Task: estimate the r2SCAN meta-GGA result for Li2ZrF6 (P-31m).
Answer: formation energy -3.7 eV atom⁻¹

Task: estimate the rev-vdW-DF2 result for La2BiI2 (R-3m).
Answer: formation energy -1.3 eV atom⁻¹

Task: estimate the r2SCAN meta-GGA result for NaZrSe2 (R-3m).
Answer: formation energy -1.5 eV atom⁻¹

Task: estimate the r2SCAN meta-GGA result for LiZn2O(BO3) (Pc).
Answer: formation energy -2.1 eV atom⁻¹

Q: What does r2SCAN meta-GGA give for SrCuSi2O6 (I4/m)?
A: The formation energy is -2.7 eV atom⁻¹.

Task: estimate the r2SCAN meta-GGA result for CsNO2 (P3121).
Answer: formation energy -1.0 eV atom⁻¹
When CsNO2 (Pm-3m) is measured, the formation enthalpy is -369.45 kJ/mol (298.15 K).

Task: estimate the r2SCAN meta-GGA result for K3IrCl6 (P21/c).
Answer: formation energy -1.6 eV atom⁻¹
Experiment gives K3IrCl6 (phase not stated) a formation enthalpy of -1565 kJ/mol.

Task: estimate the r²SCAN+rVV10 result for K4CrAgP3 (P21/m).
Answer: formation energy -0.4 eV atom⁻¹

Task: estimate the r2SCAN meta-GGA result for Li3AlH6 (Pnn2).
Answer: formation energy -0.3 eV atom⁻¹
In the lab, Li3AlH6 (R-3) shows a formation enthalpy of -298.5 kJ/mol (least negative of the experimental literature values in a review).

Task: estimate the r2SCAN meta-GGA result for Re3As7 (Im-3m).
Answer: formation energy -0.1 eV atom⁻¹
When it is measured, the formation enthalpy is -95.395 kJ/mol (single crystal, 298.15 K).

Q: What does r²SCAN+rVV10 give for K4TlI5 (I4/m)?
A: The formation energy is -1.5 eV atom⁻¹.

Task: estimate the r2SCAN meta-GGA result for Ca2NiGe2 (C2/c) (without spin polarization).
Answer: formation energy -0.5 eV atom⁻¹

Q: What does MACE-MPA-0 (machine-learned potential) give for cubic CsO4Cl?
A: The formation energy is -0.8 eV atom⁻¹.
Experimentally, CsO4Cl (orthorhombic, Pnma) has a formation enthalpy of -434.6 kJ/mol (298 K).

Task: estimate the r2SCAN meta-GGA result for SrSc2ThO6 (I-42m).
Answer: formation energy -3.7 eV atom⁻¹

Task: estimate the r2SCAN meta-GGA result for Ca2ZnSi2O7 (P-421m).
Answer: formation energy -3.0 eV atom⁻¹

Task: estimate the r2SCAN meta-GGA result for Ru(SeO3)2 (P-1).
Answer: formation energy -0.8 eV atom⁻¹